[r2SCAN+rVV10] As₄Te₃ (R3̄m, #166): K0 = 40 GPa
[DFT-r2SCAN] Ni₆Si₂B (P6̄2m, #189): K0 = 235 GPa
[DFT-r2SCAN] D019 Mg₃Al: K0 = 48 GPa
[r2SCAN+rVV10] In₂SeS₂ (I4₁md, #109): K0 = 20 GPa
[r2SCAN+U] weberite Ca₂Sb₂O₇: K0 = 156 GPa [measured: bulk modulus = 154.6 GPa (295 K, high-pressure X-ray diffraction to 9.23 GPa)]
[DFT-HSE06] Rb2GeBr2I2 (I4/mmm): K0 = 15 GPa
[DFT-PBEsol] ordered In₀.₂₅Al₀.₇₅P (Fmmm, #69), cell parameters taken from InAl₃As₄: K0 = 55 GPa
[DFT-r2SCAN] ScIr₂Al (Fm3̄m, #225): K0 = 213 GPa
[DFT-r2SCAN] MgPt3(SO4)6 (R3): K0 = 51 GPa
[GFN1-xTB (tight binding)] Zr₅S₈ (R3̄m, #166) (remark: doubtful: it relaxed to a cell whose proportions differ from the given one's by over 8%): K0 = 44 GPa
[MACE-MPA-0 (machine-learned potential)] RuZr₂N (Immm, #71): K0 = 146 GPa
[DFT-r2SCAN] CaLaGe (P6̄2m, #189): K0 = 48 GPa
[r2SCAN+rVV10] SnIr₂S₅ (P2/m, #10): K0 = 57 GPa
[DFT-r2SCAN] YGeRuO₆ (P312, #149): K0 = 173 GPa
[DFT-r2SCAN] ordered Ba₀.₅Sr₀.₅PdIn (P3̄m1, #164): K0 = 44 GPa
[DFT-r2SCAN] rocksalt LaO: K0 = 135 GPa
[r2SCAN+rVV10] galaxite (MnAl₂O₄): K0 = 203 GPa [measured: bulk modulus = 200 GPa (single crystal, Brillouin scattering)]
[DFT-r2SCAN] W₅Mo₄Cr (P4/mmm, #123): K0 = 297 GPa
[MACE-MPA-0 (machine-learned potential)] TaCoPtAl₅ (Pmm2, #25), cell parameters taken from TaCoNiAl₅: K0 = 197 GPa
[r2SCAN+rVV10] 1T-Ta₂CS₂ (P3̄m1, #164): K0 = 78 GPa
[DFT-r2SCAN] La₂Rh₄FeBi₃ (P4̄m2, #115) (remark: not the ground state): K0 = 108 GPa
[DFT-r2SCAN] TiRhIrGa (I-4m2): K0 = 235 GPa
[PET-OMat-S (machine-learned potential)] Mn₄FeAl₅ (P4/mmm, #123) (remark: doubtful: it relaxed to a cell whose proportions differ from the given one's by over 8%): K0 = 142 GPa
[r2SCAN+rVV10] In2MoO6 (Pbcn): K0 = 176 GPa
[DFT-r2SCAN] Sc2(CN2)3 (R-3c): K0 = 88 GPa
[PET-OMat-S (machine-learned potential)] IrCoZnGa (F-43m): K0 = 186 GPa
[DFT-r2SCAN] V₅Mo₄Rh (P4/mmm, #123): K0 = 239 GPa
[DFT-r2SCAN] ordered SrPt₂Ga₁.₅Al₀.₅ (P4̄m2, #115): K0 = 95 GPa
[PET-OMat-S (machine-learned potential)] InZnVF₆ (P312, #149): K0 = 33 GPa
[DFT-r2SCAN] Ti₃PdAl₂C (Fd3̄m, #227): K0 = 166 GPa
[DFT-r2SCAN] CaAl₂SiN₄ (I4̄2m, #121): K0 = 164 GPa
[DFT-r2SCAN] V2Mo3Ru (I41/amd): K0 = 259 GPa